According to r²SCAN+rVV10, B2 HoRh (110) deposited on monoclinic Y2Si2O7 (110) (remark: this method failed a lab check: work of separation) has an ideal work of separation (W_sep) of 1.53 J/m².

At the r²SCAN+rVV10 level, Cs3NaNp2Se6 (C2/m) shows a magnitude of the spin contribution to the neptunium magnetic moment in the presence of SOC of 2.89 μ_B.

At the DFT-HSE06 level, ZnTa2O6 (C2, No. 5) shows a cell volume per atom of 13 Å³ per atom. When ZnTa2O6 (Pbcn) is measured, the volume is 11.32 Å³/atom (diffraction).

At the r²SCAN+rVV10 level, BaCaCdP2 (Cmc21, No. 36) shows a mean atoms-in-molecules (AIM) charge on Ba of 1.34 e, a mean atoms-in-molecules (AIM) charge on Ca of 1.41 e, a mean atoms-in-molecules (AIM) charge on Cd of 0.34 e and a mean atoms-in-molecules (AIM) charge on P of -1.55 e.